Simulation summary

Task: estimate the hybrid DFT (HSE06) result for orthorhombic K<sub>2</sub>CaI<sub>4</sub> in Pbam, orthorhombic.
Answer: calculated direct band gap 4.81 eV and calculated band gap with SOC 4.51 eV

Task: estimate the r2SCAN+U result for orthorhombic La<sub>3</sub>FeO<sub>6</sub> in Cmc2<sub>1</sub>, orthorhombic.
Answer: calculated direct band gap 3.64 eV

Task: estimate the hybrid DFT (HSE06) result for CsMgRuCl6 in P312.
Answer: calculated direct band gap 2.18 eV

Q: What does hybrid DFT (HSE06) give for delafossite CuAlO2 in R-3m?
A: The calculated direct band gap is 3.99 eV, the volumetric mass density is 5.11 g/cm³ and the E<sub>hull</sub> (compound itself excluded from the hull) is -35 meV per atom.
Measurements on CuAlO2 (R-3m) find a density of 5.104 g/cm³ (rhombohedral, X-ray).

Task: estimate the hybrid DFT (HSE06) result for monoclinic NaMn(SeO<sub>4</sub>)<sub>2</sub> in C2/m, monoclinic.
Answer: calculated direct band gap 2.95 eV

Task: estimate the hybrid DFT (HSE06) result for BiNbO4 in C2/c.
Answer: calculated direct band gap 3.72 eV, calculated band gap with SOC 3.07 eV and calculated direct band gap with SOC 3.25 eV
In experiments on BiNbO4 (phase not stated), the band gap is 3.5 eV. In experiments on BiNbO4 (P-1), the optical gap is 3.36 eV (at an unstated temperature, by diffuse reflectance, on a polycrystal).

Task: estimate the hybrid DFT (HSE06) result for orthorhombic UTe₂Cl in Cmcm.
Answer: calculated direct band gap 0.08 eV

Task: estimate the hybrid DFT (HSE06) result for rhombohedral NaLi<sub>2</sub>AsI<sub>6</sub> in R3, rhombohedral.
Answer: calculated direct band gap 3.11 eV, calculated band gap with SOC 2.78 eV and calculated direct band gap with SOC 2.78 eV

Task: estimate the hybrid DFT (HSE06) result for tetragonal BeCdSi<sub>2</sub>P<sub>4</sub> in I-4, tetragonal.
Answer: calculated direct band gap 2.07 eV, volumetric mass density 3.32 g/cm³ and E<sub>hull</sub> (compound itself excluded from the hull) 51 meV per atom

Task: estimate the DFT-PBEsol result for Al2Ge2O7 in C2/c.
Answer: calculated direct band gap 3.53 eV

Task: estimate the hybrid DFT (HSE06) result for monoclinic Na<sub>3</sub>NdTm<sub>2</sub>Se<sub>6</sub> in C2/m, monoclinic (remark: 4f levels left out).
Answer: calculated direct band gap 3.12 eV

Q: What does hybrid DFT (HSE06) give for rhombohedral Na<sub>4</sub>Pt<sub>3</sub>O<sub>8</sub> in R-3m, rhombohedral?
A: The calculated direct band gap is 2.85 eV, the calculated band gap with SOC is 2.92 eV and the calculated direct band gap with SOC is 2.92 eV.

Task: estimate the hybrid DFT (HSE06) result for Ag2PtBr8 in C2/m.
Answer: calculated direct band gap 2.02 eV, calculated band gap with SOC 1.84 eV and calculated direct band gap with SOC 1.98 eV

Task: estimate the r2SCAN+rVV10 result for RbAgTmCl5 in C2/c (remark: 4f levels left out).
Answer: calculated direct band gap 3.89 eV

Task: estimate the hybrid DFT (HSE06) result for monoclinic Sr<sub>2</sub>SnVO<sub>6</sub> in P2<sub>1</sub>/c, monoclinic.
Answer: calculated direct band gap 2.80 eV and calculated band gap with SOC 2.77 eV

Q: What does hybrid DFT (HSE06) give for rhombohedral Rb<sub>8</sub>Ba<sub>6</sub>Lu<sub>6</sub>SnTe<sub>7</sub>O<sub>42</sub> in R-3, rhombohedral?
A: The calculated direct band gap is 3.22 eV.